Sc2Se3 in R-3; r²SCAN; hole mass (in the ab plane) 0.38 m_e; hole mass (along c) 1.3 m_e
ZnBe2Se3 in Cc; r2SCAN+rVV10; bulk modulus 76 GPa
Li2BaTiS4 in I-42m; r2SCAN shifted to the HSE06 gap; refractive index at 589 nm (across c) 2.35; refractive index at 589 nm (along c) 2.38
BaCaTh₂O₆ in #164; r²SCAN; energy of formation -3.48 eV/atom
BaAg₃As₂ in #12; r²SCAN; mean Bader charge (Ba) 1.33 e; mean Bader charge (Ag) 0.04 e; mean Bader charge (As) -0.73 e
InMn₂GaO₆ in #146; PBE0-1/3; theoretical gap between filled and empty levels 2.845 eV; largest spin moment on one atom 4.309 μB
BaEu₄Ca in #123; SevenNet-0 (machine-learned potential); energy of formation 0.00 eV/atom
Ca₂Zn₂P₃ in #12; HSE06; theoretical least direct gap 1.03 eV; theoretical band gap with spin-orbit coupling 0.98 eV
Ag5In2Cl12 in C2/m; r2SCAN+rVV10; net moment 0.00 μB/atom
LaAg₂O₄ in #88; r²SCAN; energy of formation -1.49 eV/atom
HTT La₂NiO₄ (101) surface, terminated by NiO over O, from the bulk band edges; HSE06; surface ionization energy 5.03 eV
SnSb3Te6 in Cm; r2SCAN+rVV10; shear modulus 15.1 GPa; Young's modulus 39.1 GPa; Poisson ratio 0.30; density 6.39 g/cm³; hydrostatic bulk modulus 30.3 GPa; universal anisotropy index 1.0
LaGaAl₃ in #107, neutral vacant aluminum site (4-fold site), supercell of 45 atoms; OFR2; density of states within about 0.4 eV of the Fermi level 0.467 states/eV per atom
Zn2PN3 in Cmc21, Sb substituting for P, 12.5% Sb; r2SCANh (remark: doubtful: the cell isn't fully relaxed); theoretical widest gap near the Fermi level 3.383 eV; theoretical gap between filled and empty levels 3.383 eV; vs experimental value: undoped Zn2PN3 (Cmc21): band gap 3.8 eV (powder, 295 K, diffuse reflectance)
Cs₃Ga₃V₄O₁₆ in #2; r2SCAN shifted to the HSE06 gap; refractive index at long wavelengths 1.87; electronic permittivity 3.50; refractive index at 589 nm 1.91; birefringence at long wavelengths 0.077; birefringence at 589 nm 0.079; Abbe number 27
PbGeSnSSe₂ in #38; HLE17; mean electron mass 0.51 m_e
AlNb₃O₉ in #15; r²SCAN; electronic permittivity 3.49; lowest optical vibration at Γ 47 cm⁻¹; highest vibration at Γ, with the longitudinal shift 1000 cm⁻¹
Au4Pd3 in I4/mmm; SevenNet-l3i5 (machine-learned potential); bulk modulus 133 GPa
Tl2Mg2US6 in C2/m; r2SCAN+rVV10; nearest neighbours (U–S) 2.55 Å; nearest neighbours (Mg–S) 2.61 Å; nearest neighbours (Tl–S) 3.14 Å
C10H10Cl2 in P21; r2SCAN+rVV10; electron mass (along b) 0.56 m_e; electron mass (at 6° from [101]) 26 m_e
BaZnSe₂ in #84; PBEsol; lattice constant a 7.190 Å; lattice constant c 5.284 Å; density 4.384 g/cm³; mean distance to the nearest neighbour 2.666 Å; mean distance from Se to its 2 nearest neighbours 2.487 Å
CaPuV2O8 in I-4m2; r²SCAN; sizes of spin moments (with spin-orbit coupling, Pu) 3.39 μB; net spin moment (with spin-orbit coupling) 3.84 μB per formula unit
Rb₂EuCl₅ in #62; r2SCAN+rVV10; mean Bader basin volume (Rb) 26.2 Å³; mean Bader basin volume (Eu) 17.2 Å³; mean Bader basin volume (Cl) 32.0 Å³
ZrPt in #63; r²SCAN (remark: has imaginary modes; without LO-TO splitting); top optical phonon 191 cm-1
calcium triphosphide in #12, fixed BaP₃ cell; PET-OMat-S (machine-learned potential); lowest optical phonon at the zone centre (negative if imaginary) -31.37 cm⁻¹
monolayer WTeS stacked on monolayer GaSe; r2SCAN+rVV10 with HSE06 band edges; electron barrier from the lower sheet into the upper -1.02 eV
In₂O(PO₄) in #2, self-trapped electron polaron; r²SCAN (remark: no self-trapped carrier was found); trapping energy 0.00 eV
Tb2O2S in P-3m1, holes; r2SCAN+SOC; Seebeck coefficient at 300 K (doping 1e+18 per cm³) 562 μV/K; Seebeck coefficient at 300 K (doping 1e+19 per cm³) 366 μV/K; Seebeck coefficient at 300 K (doping 1e+20 per cm³) 190 μV/K; Seebeck coefficient at 300 K (doping 1e+21 per cm³) 67 μV/K
Ca₃AlP₃ in #64; r²SCAN; elastic constant (C11) 98.8 GPa; elastic constant (C12) 42.0 GPa; elastic constant (C13) 32.6 GPa; elastic constant (C22) 76.9 GPa; elastic constant (C23) 49.1 GPa; elastic constant (C33) 109 GPa
NaFeTiS₃ in #11; r2SCAN+SOC; magnetic anisotropy constant 0.037 MJ/m³; magnetic anisotropy energy 0.013 meV per magnetic atom
melt-quenched amorphous As₂₅Sb₃₆Se₂₅Te₁₄; r2SCAN+rVV10 (remark: a learned potential made the glass); density 5.472 g/cm³; Young's modulus 23.0 GPa; mean coordination 2.73; mean bond length 2.689 Å; formation energy -0.0181 eV/atom
Tl₂ZrF₆ in #164, pressure: 5 GPa; PBEsol; static permittivity 18.0